DFT results

ordered Mg0.6Hg0.4Se (No. 119), (100) surface plane, 8.5 Å film by HSE06 → calculated min. direct gap 1.950 eV
CrICl2 (No. 12) by HSE06 → calculated min. direct gap 2.80 eV, bandgap calculated with spin–orbit coupling (SOC) 2.68 eV
Rh(110)–ML MoSSe (S side down) interface by r2SCAN+rVV10 with HSE06 band edges (remark: this method failed a lab check: a barrier's change between two contacts, against spectra) → φBn 0.71 eV, φBp 1.237 eV
Ni2YB2C (No. 139) by PET-OMat, Reuss's bound at 300 K, on a structure that the potential relaxed and DFT didn't → bulk modulus B0 160 GPa [experiment: bulk modulus 180 GPa (body-centred tetragonal borocarbide, single crystal, resonant ultrasound spectroscopy)]
VCr2 (I4/mmm) by HSE06 → DOS within ~0.2 eV of EF 0.384 states/eV per atom, average Fermi velocity 6.556 10⁵ m/s
SnBi3O7 (No. 20) by r2SCAN → net spin moment 0.00 Bohr magnetons per atom
FePtCuNi2 (Cm), R3m order with 20% unlike pairs by TASK → DOS within ~0.4 eV of EF 0.883 states/eV per atom, spin polarisation near the Fermi level -68.65 %, maximum local spin moment 3.103 Bohr magnetons
Sn2ClF3 (No. 198) by r2SCAN → high-frequency dielectric constant ε∞ 3.76, ε_ionic 28.7, n 1.94, refractive index anisotropy (Δn) 0.000, optical reflectivity at photon energies below Eg 0.102, electronic polarizability αe 13.7 Å³ per formula unit
hexagonal Gd2O3 (P-3m1) by r2SCAN → frequency of the lowest Γ-point optical mode 104 cm⁻¹
WSTe, neutral S vacancy in a sheet, 36-atom cell by PBEsol → ionisation energy 4.97 eV
Au(111) on a Bi2O3(−101) (bismite type) substrate by r2SCAN+rVV10 (remark: this method failed a lab check: a work of adhesion's change between two substrates) → ideal work of separation 0.690 J/m², effective work of adhesion min(W_sep, 2γ_metal) 0.695 J/m², wetting angle 116 degrees
Ni2NaAtO6 (No. 146) by HSE06 → calculated min. direct gap 1.71 eV, bandgap calculated with spin–orbit coupling (SOC) 1.60 eV
ordered Ba0.5Sr0.5O2 (No. 12), (001) surface plane, top layer O, then Ba, from the bulk band edges by HSE06 → surface electron affinity -0.80 eV
amorphous ZrO2 with a BeMg metal gate by r2SCAN with HSE06 band edges (remark: a learned potential made the glass; doubtful) → φBp 4.40 eV
Co4Cu3AgO12 (No. 204) by r2SCAN+U → formation energy from the elements -0.76 eV per atom
OsRuSrP2 (No. 119) by r2SCAN → mean imaginary part of the interband dielectric function from 800 to 2500 nm 12
Mn(SO4)F (P-1) by r2SCAN+U → elastic stiffness constant C24 -1.3 GPa, elastic stiffness constant C25 -13.2 GPa, elastic stiffness constant C26 2.3 GPa, elastic stiffness constant C34 16.6 GPa, elastic stiffness constant C35 5.4 GPa, elastic stiffness constant C36 5.1 GPa
C8H10 (P21/c) by r2SCAN+rVV10 → energy separation between the two highest valence bands 0.00 eV
Au8Ag3 (C2/m), +1.5% biaxial strain in the (001) plane by vdW-DF-cx (remark: doubtful: the k-mesh, or the interpolation on it, may be too coarse) → DOS within ~0.4 eV of EF 0.259 states/eV per atom
ordered AgAlTe0.5Se1.5 (No. 5) by r2SCAN (remark: signs depend on the cell's orientation) → second-order nonlinear coefficient d23 -16.8 pm/V, second-order nonlinear coefficient d14 -11.7 pm/V, second-order nonlinear coefficient d22 -7.09 pm/V, second-order nonlinear coefficient d16 6.92 pm/V
Zn0.9375Cd0.0625Se0.8125Te0.1875–Hg0.0625Zn0.9375S0.5Se0.5 heterointerface, coherently strained to (001)-oriented ZnSe by HSE06 with spin–orbit coupling → conduction-band offset (Hg0.0625Zn0.9375S0.5Se0.5 minus Zn0.9375Cd0.0625Se0.8125Te0.1875) -0.059 eV, valence-band offset (Zn0.9375Cd0.0625Se0.8125Te0.1875 minus Hg0.0625Zn0.9375S0.5Se0.5) 0.514 eV, calculated band gap Eg of Zn0.9375Cd0.0625Se0.8125Te0.1875 1.925 eV, calculated band gap Eg of Hg0.0625Zn0.9375S0.5Se0.5 2.380 eV
ScCoNiB2 (I-4m2) by r2SCAN → hyperbolic window width 0.00 eV, mean imaginary part of the interband dielectric function from 800 to 2500 nm 33
BiSc5Se4 (No. 71) by PBEsol → formation energy from the elements -1.46 eV per atom
Zn2SnSiP4 (I-4) by HSE06 with spin–orbit coupling → intrinsic a-axis thermopower at 900 K 113 μV/K
AgBS2O8 (No. 130) by r2SCAN → silver electric field gradient (Vzz) -1.38 ×10²¹ V/m², silver electric field gradient (EFG) asymmetry parameter 0.00, boron electric field gradient (Vzz) -0.104 ×10²¹ V/m², boron electric field gradient (EFG) asymmetry parameter 0.00, magnitude of e²qQ/h at the B site 0.102 MHz, B NQR frequency ν_NQR (highest line) 0.051 MHz
antiperovskite InTi3C (No. 221) by r2SCAN → C_abs/V of a small sphere in water (400–700 nm) 11 μm²/μm³, C_abs/V of a small sphere in water (700–1350 nm) 4.9 μm²/μm³
Sn2MgScLa (No. 119) by r2SCAN → bulk modulus B0 60 GPa
BiSrO2Br (No. 63), tin dopant on a bismuth site (Sn_Bi) by r2SCAN with HSE06 band edges → 300 K emission peak width (FWHM) for capture of a CBM electron by the 0 charge state 0.62 eV
Nb5As4 (No. 87) by r2SCAN → R at λ = 450 nm 46 %, R at λ = 550 nm 47 %, R at λ = 633 nm 51 %, R at λ = 650 nm 52 %
Ag2ZnAsS4 (I-4), neutral Ag vacancy (site 1 of 2), 32-atom cell, from the pure elements by MACE-MPA-0 (machine-learned potential) → defect formation energy 0.27 eV
InCu (No. 191) by r2SCAN → optical dielectric constant (real part, 633 nm) -13, ε″(633 nm) 24
Zr8N5 (No. 115) by r2SCAN → elastic stiffness constant C11 297 GPa, elastic stiffness constant C12 189 GPa, elastic stiffness constant C13 115 GPa, elastic stiffness constant C33 308 GPa, elastic stiffness constant C44 113 GPa, elastic stiffness constant C66 63.3 GPa